Simulation summary

crystal; space group; case; functional; remark; result; observed
β-Y2Si2O7; -; -; DFT-PBEsol; -; "lowest zone-centre optic mode frequency (negative when imaginary) 111.5 cm-1; mode-averaged Grüneisen parameter at T = 300 K 0.206; heat capacity at constant pressure (300 K) 190.4 J/(mol K); entropy at 298.15 K 186.9 J/(mol K)"; -
chalcopyrite AgGaSe2; -; -; DFT-PBEsol; -; "lowest zone-centre optic mode frequency (negative when imaginary) 26.04 cm-1; coefficient of linear expansion at 300 K averaged over the three principal axes 4.748 ppm/°C; mode-averaged Grüneisen parameter at T = 300 K 0.528; heat capacity at constant pressure (300 K) 95.44 J/(mol K); entropy at 298.15 K 162.84 J/(mol K)"; linear thermal expansion coefficient 7.1 10⁻⁶/K (300 K), standard entropy 159.6 J/(mol K) (298 K, EMF)
zinc-blende BN; -; at 10 GPa; PET-OMAD-S (machine-learned potential); -; "coefficient of linear expansion at 300 K averaged over the three principal axes 1.575 ppm/°C; mode-averaged Grüneisen parameter at T = 300 K 0.804; heat capacity at constant pressure (300 K) 16.340 J/(mol K); entropy at 298.15 K 6.930 J/(mol K)"; "BN (cubic (zincblende), F-43m) at ambient pressure: linear thermal expansion coefficient 3.5 10⁻⁶/K (273 to 673 K, approximate); BN (phase not stated) at ambient pressure: standard entropy 14.8 J/(mol K) (298 K); BN (zincblende, F-43m) at ambient pressure: heat capacity 14.9 J/(mol K) (300 K)"
Fe4ZnB4; Immm, No. 71; -; PBEsol, quasi-harmonic to first order, at constant pressure, with the electrons' part, if any; -; heat capacity at constant pressure at 300 K by PBEsol 172.8 J/(mol K); -
Ir2BeZn; Fm-3m; element: Zn; a learned potential, harmonic, at constant volume, on a structure that the potential relaxed and DFT didn't; -; harmonic phonon heat capacity at 298 K calculated with a machine-learned potential 90.4 J/(mol K); -
CaO; -; at 12 GPa; DFT (LDA); -; "coefficient of linear expansion at 300 K averaged over the three principal axes 6.730 ppm/°C; mode-averaged Grüneisen parameter at T = 300 K 1.337; heat capacity at constant pressure (300 K) 40.12 J/(mol K); entropy at 298.15 K 33.80 J/(mol K)"; "CaO (Fm-3m) at ambient pressure: linear thermal expansion coefficient 13 10⁻⁶/K (mean value up to 1200 C), Grüneisen parameter 1.19, heat capacity 42 J/(mol K) (single crystal, 298 K); CaO (lime, Fm-3m) at ambient pressure: standard entropy 38.1 J/(mol K) (298.15 K)"
B1 ZrN; -; -; PBEsol, harmonic; -; "PBEsol first phonon gap edge ratio (upper/lower, 1 if gapless) 1.87; E_ZPE from PBEsol phonons 62.9 meV/atom; harmonic lattice entropy at 298 K from PBEsol phonons 37.8 J/(mol K)"; standard entropy 9.29 cal/(mol K) (S(298.15 K) - S(0 K))
LiH3SO5; R3, No. 146; -; a learned potential, harmonic, at constant volume, on a structure that the potential relaxed and DFT didn't; -; harmonic phonon heat capacity at 298 K calculated with a machine-learned potential 126 J/(mol K); -
2H-WS2; P6_3/mmc, No. 194; -; r2SCAN+rVV10, harmonic; -; "upper-to-lower edge frequency ratio of the lowest phonon band gap (r2SCAN, 1 if no gap) 1.58; zero-point energy E_ZP from r2SCAN phonons 53.0 meV/atom; DFT (r2SCAN) vibrational entropy at T = 298 K 66.9 J/(mol K)"; standard entropy 67.8 J/(mol K) (298.15 K, evaluated compilation)
TaN; P6_3/mmc, No. 194; -; PET-OMAD-S (machine-learned potential); -; entropy at 298.15 K 38.80 J/(mol K); TaN (phase not stated): standard entropy 41.8 J/(mol K) (single crystal, 298 K)
α-alane (AlH3); -; at 4.5 GPa; DFT-PBEsol; -; entropy at 298.15 K 29.296 J/(mol K); AlH3 (R-3c) at ambient pressure: standard entropy 30 J/(mol K) (298.15 K, evaluated compilation)
Ni2MnO4; Cmmm, No. 65; -; PBEsol, harmonic, at constant volume; -; isochoric heat capacity at T = 298 K from harmonic lattice dynamics (DFT-PBEsol) 135.8 J/(mol K); -
hexagonal close-packed Lu; -; -; DFT-PBEsol; -; "lowest zone-centre optic mode frequency (negative when imaginary) 72.34 cm-1; coefficient of linear expansion at 300 K averaged over the three principal axes 8.824 ppm/°C; α_⊥c(300 K) 5.758 ppm/°C; α_c at 300 K 14.96 ppm/°C; mode-averaged Grüneisen parameter at T = 300 K 0.861; heat capacity at constant pressure (300 K) 25.86 J/(mol K)"; linear thermal expansion coefficient 9.9 10⁻⁶/K (hexagonal), linear thermal expansion coefficient 4.8 10⁻⁶/K (A3 (hP2), single crystal, in the basal plane, 297 K), linear thermal expansion coefficient 20 10⁻⁶/K (A3 (hP2), single crystal, along c, 297 K), Grüneisen parameter 1.15 (hcp), heat capacity 26.86 J/(mol K) (298.15 K)
CuAl3; Cmmm; -; PET-OMAD-S (machine-learned potential); -; "lowest zone-centre optic mode frequency (negative when imaginary) 83.51 cm-1; coefficient of linear expansion at 300 K averaged over the three principal axes 22.65 ppm/°C; mode-averaged Grüneisen parameter at T = 300 K 2.383; heat capacity at constant pressure (300 K) 95.92 J/(mol K); entropy at 298.15 K 121.40 J/(mol K)"; -
KIrTe2; P-3m1, No. 164; element: Te; r2SCAN+rVV10, harmonic; -; "upper-to-lower edge frequency ratio of the lowest phonon band gap (r2SCAN, 1 if no gap) 1; zero-point energy E_ZP from r2SCAN phonons 24.4 meV/atom; DFT (r2SCAN) vibrational entropy at T = 298 K 154.0 J/(mol K); r2SCAN Te-projected mean phonon frequency ⟨ω⟩ 135 cm-1; average force constant of the Te atoms from the r2SCAN meta-GGA 149 N/m; square root of the one-axis MSD of tellurium atoms at 0 K calculated with the r²SCAN functional 0.0345 angstrom"; -
chalcopyrite AgGaTe2; -; -; DFT-PBEsol; doubtful: differences from other cells or methods may come from unequal k-meshes, smearings or other settings; "coefficient of linear expansion at 300 K averaged over the three principal axes 6.519 ppm/°C; mode-averaged Grüneisen parameter at T = 300 K 0.715; heat capacity at constant pressure (300 K) 96.96 J/(mol K); entropy at 298.15 K 177.36 J/(mol K)"; linear thermal expansion coefficient 4.2 10⁻⁶/K, standard entropy 186.8 J/(mol K) (298 K, EMF)